r2SCAN+rVV10 run on SnCl₄ (tin tetrachloride) [#14] finished: ρ_calc = 2.90 g cm⁻³, decomposition energy (negative if stable) = -355 meV atom⁻¹, cohesive energy = 2.93 eV atom⁻¹
r2SCAN run on RbPbBr₃ (rubidium lead bromide) [#62] finished: calculated lowest direct bandgap = 3.34 eV
r2SCAN+D4 run on LiCuSbO₄ [#15] finished: cell volume per atom = 11.3 Å3/atom
PBE run on La3MnN5 [I4/mcm] finished: cell volume per atom = 14.8 Å3/atom
AM05 run on ZrTaCN [#156] finished: near-Fermi-level density of states (DOS, window half-width ≈ 0.2 eV) = 0.212 states/eV per atom, average electron speed at the Fermi level = 5.165 10⁵ m/s
r2SCAN run on RbCuHf₂Te₅ [#63] finished: ρ_calc = 6.36 g cm⁻³, decomposition energy (negative if stable) = -10 meV atom⁻¹, cohesive energy = 4.14 eV atom⁻¹
PBE run on ScCuB₄ [#65] finished: ρ_calc = 4.58 g cm⁻³, decomposition energy (negative if stable) = 63 meV atom⁻¹, cohesive energy = 5.81 eV atom⁻¹, density of states at the Fermi level = 0.38 per eV per atom
PBE run on SnHg₂Zn₂S₅ [#44] finished: m_e* = 0.41 m_0
r2SCAN run on genthelvite (Zn₄Be₃Si₃O₁₂S) finished: optical dielectric constant = 3.07, lowest zone-center optical phonon frequency = 100 cm-1, highest optical phonon frequency for q → 0 including the nonanalytic term = 1034 cm-1
r2SCAN+rVV10 run on Nd₂SbTe₃ [#11] finished: cell volume per atom = 30.1 Å3/atom
PBEsol run on wurtzite cadmium telluride [#186] (remark: without LO-TO splitting) finished: maximum zone-center phonon frequency (no LO-TO splitting) = 145 cm-1; vs expt.: CdTe (F-43m): highest zone-centre phonon = 141 cm⁻¹ (Raman scattering)
r2SCAN+rVV10 run on Sb₂S₃ (antimony trisulfide) [#40] finished: calculated lowest direct bandgap = 1.66 eV; vs expt.: Sb2S3 (Pnma): smallest direct gap = 1.72 eV (single crystal, optical absorption)
EAM (force field) run on Ti₂WAl₅ [#123] finished: minimum optical phonon frequency ω_min at the Γ point (imaginary modes negative) = 86.08 cm-1
r2SCAN run on M'-LuTaO4 [P2/c] finished: ρ_calc = 9.73 g cm⁻³, decomposition energy (negative if stable) = -63 meV atom⁻¹, cohesive energy = 7.43 eV atom⁻¹; vs expt.: LuTaO4 (phase not stated): density = 9.75 g/cm³
r2SCAN run on Hf(AsO₄)Cl [#2] finished: ρ_calc = 5.50 g cm⁻³, decomposition energy (negative if stable) = 36 meV atom⁻¹, cohesive energy = 5.36 eV atom⁻¹
PBEsol run on Ca₂Sb [#139] (remark: without LO-TO splitting) finished: maximum zone-center phonon frequency (no LO-TO splitting) = 224 cm-1
r2SCAN run on LiCuTe [F-43m] finished: B_0 = 49 GPa
PBE run on Hf₂GeO₆ [#15] finished: formation energy per atom = -2.79 eV atom⁻¹
GFN1-xTB (tight binding) run on AlInGa₄P₆ [#156], m/n superlattice, m = 1, n = 1 finished: C44 = 32.80 GPa
r2SCAN+U run on Na₂CuFeO₄ [#12] finished: decomposition energy (negative if stable) = 25 meV atom⁻¹
GFN1-xTB (tight binding) run on BN [F-43m] finished: reciprocal of the direction-averaged inverse hole effective mass = 0.743 m_0
r2SCAN+U fit to orders run on TlFe2OF5 [Immm] finished: magnon band width W_mag (fit to spin configurations) = 84 meV, Curie–Weiss temperature Θ_CW from exchange parameters fitted to magnetic orderings = -917 K, magnon velocity v_m by energy-mapping analysis = 29.3 km s⁻¹, molecular-field Néel point (fit to ordered spin states) = 868 K
PBE run on corundum-type indium oxide [#167], (0001)-plane biaxial strain: -1% (remark: doubtful) finished: static ε_r = 13.2
optB86b-vdW run on NaPbSeBr [#129] finished: cell volume per atom = 28.5 Å3/atom